LaRu2P2 (I4/mmm) | r²SCAN | λep: 0.67 | partial λ of the lowest three phonon branches relative to λ_tot: 53 % | superconducting critical temperature Tc: 3.2 K | Tc (anisotropic): 4.0 K | McMillan Tc: 3.7 K | Allen–Dynes Tc: 3.9 K; vs lab value: superconducting temperature 4.1 K (by magnetisation measurements, on single crystals)
Ce6Mg23Sn (Fm-3m) | r²SCAN | volume: 26 Å³ per atom; vs lab value: volume 26.09 Å³/atom (298 K, diffraction)